## Nb6InSn (space group Pm-3)
rev-vdW-DF2 results
volume: 18.9 A^3/atom

## Cu₂NiO₄ (copper nickel oxide) (space group No. 74), double counting: following, kelvin: 600
PBEsol+DMFT at 600 K, paramagnetic results
gap in the paramagnetic DMFT spectral function: 0.0 eV
largest dynamically screened local magnetic moment along a single axis in the paramagnetic phase (DMFT): 0.8 Bohr magnetons
largest DMFT instantaneous on-site magnetic moment (z component): 1.22 Bohr magnetons

## fluorite-type SrCl2 (space group Fm-3m), -1% biaxial strain in the (110) plane
GW (G0W0 from PBE) results
computed energy band gap: 7.72 eV
experimental value: unstrained SrCl2 (Fm-3m): band gap 7.5 eV

## Tl2Te3 (space group Pnma)
DFT-r2SCAN results
volume: 36.1 A^3/atom
experimental value: Tl2Te3 (Cc): volume 32.91 Å³/atom (diffraction)

## PbBiFeS₄ (lead bismuth iron sulfide) (space group No. 44)
r²SCAN linear response, Monte Carlo results
Néel temperature from linear-response theory: 506 K

## δ-AuSn (space group P63/mmc)
DFT-PBEsol results
lowest zone-center optical phonon frequency (negative if imaginary): 53.39 cm-1
basal-plane ρe-ph at 300 K: 9.949 micro-ohm cm
phonon-limited resistivity along the c axis at 300 K: 13.95 micro-ohm cm
λe-ph: 0.491
electronic mean free path at T = 300 K: 10.44 nm
experimental value: resistivity 10 μΩ cm (nickel arsenide structure, 298 K, approximate), resistivity 8 μΩ cm (298 K)

## Cr₄GeS₈ (space group No. 216)
DFT-r2SCAN results
largest local moment: 2.57 Bohr magnetons
saturation magnetisation μ_0M_s: 0.00 T
energetic preference for ferromagnetism over the lowest-lying alternative ordering: -17 meV per magnetic atom

## Tl2PtSiSe4 (space group I4/mcm)
r²SCAN+rVV10 results
mh* along the heaviest direction: 1.002 mₑ
vertical energy spacing from the valence band edge to the next band below: 0.51 eV
heavier-carrier mean m*: 0.46 mₑ
electron–hole directional contrast: 14.4